{"formula": "Ni3Sb", "sg": "Pmmn", "xc": "anisotropic Eliashberg theory in PBEsol", "critical temperature within the anisotropic Migdal–Eliashberg formalism [K]": 0.0}
{"formula": "Bi2 O1 S2", "sg": "P4/nmm, tetragonal", "case": "S antisite on the Bi site (S_{Bi}), direct coordinates 0.25 0.25 0.63, Wyckoff symbol 2c", "xc": "r²SCAN+rVV10 with HSE06 band edges", "zero-phonon line for hole capture in charge state -1 [eV]": 0.77, "Franck–Condon relaxation energy on hole trapping by the -1 charge state [eV]": 0.51, "avg. phonon energy (h⁺ capture at q = -1) [meV]": 22, "lower bound on the Huang–Rhys factor S for hole capture in charge state -1": 23.8, "classical energy barrier for hole capture by multiphonon emission at charge -1 [eV]": 0.03}
{"formula": "double perovskite Sr2GdSbO6", "xc": "r²SCAN and HSE06", "wavenumber of the highest-lying longitudinal polar phonon [cm-1]": 708}
{"formula": "Mg4 N4 Ti1", "sg": "Cmcm, orthorhombic", "case": "temperature: 900, bands: hse06, carriers: holes, doping: 19", "xc": "r²SCAN's bands fitted to HSE06's (with spin-orbit coupling)", "bandgap of the input band structure (HSE06 with SOC) [eV]": 3.11}
{"formula": "Al4 Eu2 Ge2 Rh1", "sg": "I4/mmm, tetragonal", "xc": "r2SCAN", "Eu-5d N(EF) per eV per Eu atom": 0.64, "Eu-4f N(EF) per eV per Eu atom": 0.68, "Rh-4d N(EF) per eV per Rh atom": 0.15, "Al-3p N(EF) per eV per Al atom": 0.21, "Ge-4s N(EF) per eV per Ge atom": 0.012, "Ge-4p N(EF) per eV per Ge atom": 0.26}
{"formula": "Cu1 Ge1 Pd1 Ru1", "sg": "F-43m, cubic", "xc": "r2SCAN", "reflectance (λ = 450 nm) [%]": 52, "reflectance (λ = 550 nm) [%]": 45, "reflectance (λ = 633 nm) [%]": 50, "reflectance (λ = 650 nm) [%]": 51}
{"formula": "Ge1 O5 Sc2", "sg": "C2/c, monoclinic", "case": "(001) face, terminated by half a plane of Sc, with O, O, 2 O, Sc, GeO, GeO, Sc, 2 O, O, O and 2 Sc beneath, from the bulk band edges", "xc": "r2SCAN", "CBM depth below vacuum [eV]": 1.0}
{"formula": "Ba1 La1 Si2", "sg": "Cmcm, orthorhombic", "xc": "r2SCAN", "modulus of rigidity [GPa]": 33.2, "Young modulus [GPa]": 79.4, "Poisson coefficient": 0.20, "density [g/cm3]": 4.65, "bulk modulus (K) [GPa]": 41.6, "universal elastic anisotropy index": 0.65}
{"formula": "Cu2 Fe1 Se4 Si1", "sg": "I-42m, tetragonal", "xc": "r2SCAN", "Pugh ratio (K/G)": 2.49, "P-wave velocity VP [km/s]": 4.60, "shear-wave speed cs [km/s]": 2.35, "average speed of sound [km/s]": 2.63, "TD [K]": 284, "theoretical minimum κL [W/(m K)]": 0.68}
{"formula": "MnCmSe3", "sg": "Cmcm", "xc": "r2SCAN", "magnitude of ms(Mn) with SOC [μ_B]": 4.00, "Cm-site μ_spin magnitude (incl. SO coupling) [μ_B]": 6.63, "total spin magnetization with SOC [μB per formula unit]": 10.85}
{"formula": "Al1 Ga2 Mn1 S6", "sg": "C2/c, monoclinic", "case": "at T = 300 K", "xc": "r2SCAN", "phonon frequency below which 50% of the heat is carried for a grain size of 100 nm [cm-1]": 56, "phonon frequency below which 90% of the heat is carried for a grain size of 100 nm [cm-1]": 141}
{"formula": "Al4 Cu2 Nb1 W2", "sg": "C2/m, monoclinic", "xc": "r2SCAN", "DOS within ~0.4 eV of EF [states/eV per atom]": 0.649}
{"formula": "InGeS3", "sg": "C2/m", "xc": "r²SCAN + SOC", "remark": "The undoped crystal's own electrons and holes change the coefficient by 10 μV/K or more up to 10¹⁹ per cm³ at 900 K, and the second set's often at heavier doping and lower temperature too. Those values hang on the gap, and on giving electrons and holes the same relaxation time. r2SCAN usually makes a gap too narrow. HSE06 gives these bands a gap of 1.41 eV", "intrinsic electrical conductivity in the most conductive direction divided by the relaxation time at 600 K [×10¹⁸ per Ω m s]": 0.0030, "intrinsic electrical conductivity in the most conductive direction divided by the relaxation time at 900 K [×10¹⁸ per Ω m s]": 0.11, "σ2/τ (undoped, 600 K) [×10¹⁸ per Ω m s]": 0.00072, "σ2/τ (undoped, 900 K) [×10¹⁸ per Ω m s]": 0.022, "undoped electrical conductivity normalised by relaxation time τ (third principal axis, 600 K) [×10¹⁸ per Ω m s]": 0.00050, "undoped electrical conductivity normalised by relaxation time τ (third principal axis, 900 K) [×10¹⁸ per Ω m s]": 0.015}
{"formula": "Ga2 Mg2 S5", "sg": "P-3m1, trigonal", "case": "at T = 300 K", "xc": "r²SCAN+rVV10", "cubic-to-harmonic force ratio in percent at classical thermal displacements": 18, "4ph percentage of the scattering rate of heat-carrying modes": 7, "coherence contribution to lattice thermal conductivity in percent": 2}
{"formula": "Ca1 Pt4 Sn2 Y1", "sg": "P-6m2, hexagonal", "case": "Au-for-Pt substitution (Au_{Pt}) (next to 3 Ca, 4 Pt, 3 Sn and 1 Y), 1 out of 16", "xc": "r2SCAN", "a-axis lattice constant [angstrom]": 4.538, "unit-cell parameter c [angstrom]": 9.155, "average of the 11 shortest interatomic distances from the doping site [angstrom]": 3.006, "atomic volume change ΔΩ/Ω0 [%]": 0.582}
{"formula": "Ag1 Rh1 Sc3", "sg": "Cmcm, orthorhombic", "xc": "r2SCAN", "formation enthalpy [eV/atom]": -0.5}
{"formula": "Br1 Cl5 Li6", "sg": "C2/m, monoclinic", "xc": "r2SCAN", "density-of-states mass of conduction electrons [m₀]": 0.46, "300 K effective density of conduction-band states NC [cm⁻³]": 7.8e+18, "energy separation between the two lowest conduction bands [eV]": 0.30, "hole effective mass [m₀]": 1.7, "density of states effective mass of holes [m₀]": 2.7, "effective DOS Nv (T = 300 K) [cm⁻³]": 1.1e+20}
{"formula": "Pd8AlP2", "sg": "C2/m", "xc": "r2SCAN", "interband contribution to ε2 at 0.5 eV": 86, "interband contribution to ε2 at 0.75 eV": 51, "interband contribution to ε2 at 1 eV": 34, "interband contribution to ε2 at 1.25 eV": 27, "interband contribution to ε2 at 1.5 eV": 25, "interband contribution to ε2 at 2 eV": 17}
{"formula": "La2 Ru1", "sg": "P42/mnm, tetragonal", "xc": "r2SCAN", "Vzz at the La nucleus [×10²¹ V/m²]": -2.09, "asymmetry parameter of the electric field gradient at La": 0.35, "magnitude of e²qQ/h at the La site [MHz]": 10.4, "highest nuclear quadrupole resonance frequency of lanthanum [MHz]": 2.20, "Vzz at the Ru nucleus [×10²¹ V/m²]": -2.16, "asymmetry parameter of the electric field gradient at Ru": 0.51}
{"formula": "C6H6F8O6", "sg": "C2/c, monoclinic", "case": "1 GPa", "experimental value": "C6H6F8O6 (C2/c) at ambient pressure: volume = 11.06 Å³/atom (293 K, diffraction)", "xc": "r²SCAN+D3(BJ)", "atomic volume [Å^3/atom]": 9}
{"formula": "Cu3 Fe4 O24 V6", "sg": "P1, triclinic", "case": "(01-1) face, O-terminated, with half a plane of Cu2O2 and VO2 beneath, from the bulk band edges", "xc": "r²SCAN+U", "surface ionization energy [eV]": 6.9}
{"formula": "Y3Mg3CuAgGa", "sg": "P-6", "xc": "r2SCAN", "modulus of rigidity [GPa]": 30.2, "Young modulus [GPa]": 78.2, "Poisson coefficient": 0.29, "density [g/cm3]": 4.77, "bulk modulus (K) [GPa]": 63.2, "universal elastic anisotropy index": 0.83}
{"formula": "Cl1 Cu3 S3 Te1", "sg": "R3m, rhombohedral", "xc": "r2SCAN", "Cu 3d orbital occupancy per atom": 9.8, "normalized first moment of the occupied Cu 3d projected density of states about the VBM [eV]": -1.84, "Te 5s orbital occupancy per atom": 1.8, "normalized first moment of the occupied Te 5s projected density of states about the VBM [eV]": -12.49, "Te 5p orbital occupancy per atom": 3.2, "S 3p orbital occupancy per atom": 4.7}
{"formula": "Bi2 Er6 Mn1", "sg": "P-62m, hexagonal", "xc": "r2SCAN", "modulus of rigidity [GPa]": 34, "Young modulus [GPa]": 85}
{"formula": "Y2CoSe2F4", "sg": "P3m1", "xc": "r²SCAN+rVV10", "maximum local magnetic moment [μ_B]": 2.27, "μ_0M_s [T]": 0.00, "magnitude of the spin polarisation of the Fermi-level density of states [%]": 0.00, "energy advantage of parallel spin alignment over the best alternative arrangement [meV per magnetic atom]": -144}
{"formula": "K1 O1 Tl1", "sg": "C2/m, monoclinic", "xc": "HSE06", "calculated smallest valence-to-conduction band separation at the same k-point [eV]": 2.53, "calculated band gap in the presence of spin-orbit coupling [eV]": 1.84, "calculated minimum direct band gap with spin-orbit coupling [eV]": 2.52}
{"formula": "Gd1 Ge1 Sc1", "sg": "I4/mmm, tetragonal", "xc": "r2SCAN", "d ln M/d ln V": 0.02, "bulk modulus (K) [GPa]": 74.2}
{"formula": "Mn1 S4 Zn3", "sg": "P-43m, cubic", "xc": "r2SCAN", "energy above hull (E_hull) [meV per atom]": 17, "cohesive energy (E_coh) [eV/atom]": 3.43, "density [g/cm3]": 3.91}
{"formula": "HfNiIr", "sg": "Cmcm", "xc": "r2SCAN", "resistivity–mean free path product along the worst axis [×10⁻¹⁶ Ω m²]": 12.7}
{"formula": "Au1 Ba2 Ga3 Ge4", "sg": "P-4m2, tetragonal", "xc": "r2SCAN", "average imaginary part of the interband relative permittivity (800–2500 nm)": 25}
{"formula": "Hf1 N6 Y5", "sg": "C2/m, monoclinic", "xc": "r2SCAN", "resistivity–mean free path product along the worst axis [×10⁻¹⁶ Ω m²]": 29.5}
{"formula": "Ag1 Au5 Zn2", "sg": "Pbam, orthorhombic", "xc": "HSE06", "calculated band gap [eV]": 0.0}